| compound | space group | case | method | longitudinal sound velocity vl (polycrystalline) [km s⁻¹] | transverse acoustic velocity vT in polycrystalline form [km s⁻¹] | θD^el [K] | experiment |
|---|---|---|---|---|---|---|---|
| zinc blende SnGe | - | -1.6% biaxial strain in the (001) plane | DFT-PBEsol | 4.181 | 2.343 | 255.6 | - |
| Ni3Pb | Pm-3m | - | DFT-PBEsol | 4.686 | 2.448 | 345.1 | - |
| Mg3InC | Pm-3m | - | PET-OMat-S (machine-learned potential) | 5.479 | 3.133 | 393.9 | - |
| GaAlN2 | P3m1 | +2.4% biaxial strain in the (0001) plane | DFT-PBEsol | 8.280 | 4.888 | 717.9 | - |
| CuRh | P4/mmm | - | DFT-PBEsol | 5.293 | 2.437 | 351.3 | - |
| cubic SrCl2 | - | - | PET-OMAD-S (machine-learned potential) | 4.183 | 2.131 | 235.6 | longitudinal speed of sound 4.284 km/s (fluorite, 298 K, isotropic Hill average from single-crystal constants, Brillouin scattering elastic constants), transverse speed of sound 2.173 km/s (fluorite, single crystal, 298 K, isotropic Hill average from single-crystal elastic constants, Brillouin scattering), Debye temperature 236.7 K (fluorite, 298 K, from elastic constants, from Hill average velocities, Brillouin scattering elastic constants) |
| rock-salt LaS | Fm-3m | - | MACE-MPA-0 (machine-learned potential) | 4.890 | 2.652 | 299.8 | Debye temperature 276 K (calorimetric, low-temperature specific heat) |
| rock salt ScN | - | - | PET-OMAD-S (machine-learned potential) | 9.687 | 6.107 | 896.1 | Debye temperature 721 K |
| galena (PbS) | - | - | DFT-PBEsol | 3.669 | 2.067 | 231.9 | longitudinal speed of sound 3450 m/s (300 K, ultrasonic pulse-echo), transverse speed of sound 2.05 km/s (from the shear modulus and density), Debye temperature 228 K |
| LaIn3 | Pm-3m | - | PET-OMAD-S (machine-learned potential) | 3.499 | 1.881 | 211.2 | Debye temperature 170 K (AuCu3 type, calorimetric, fit to heat capacity over 7-300 K) |
| B3N2P | I-4m2 | +1% biaxial strain in the (100) plane | DFT-PBEsol | 13.37 | 8.678 | 1433 | - |
| B20 CoSi | - | at 4.5 GPa | PET-OMAD-S (machine-learned potential) | 7.718 | 4.272 | 650.4 | CoSi (P213) at ambient pressure: Debye temperature 625 K (single crystal, from elastic constants, from measured low-temperature elastic constants) |
| CsRbH2 | P4/mmm | - | DFT (LDA) | 2.688 | 1.592 | 176.0 | - |
| BaS3 | P-421m | -3% biaxial strain in the (110) plane | DFT-PBEsol | 4.633 | 2.664 | 311.2 | - |
| rock-salt ScAs | Fm-3m | at 15 GPa | PET-OMAD-S (machine-learned potential) | 6.419 | 3.375 | 434.0 | - |
| LiCu2Al | Fm-3m | on the lattice of LiAg2Al | PET-OMAD-S (machine-learned potential) | 3.797 | 2.250 | 299.7 | - |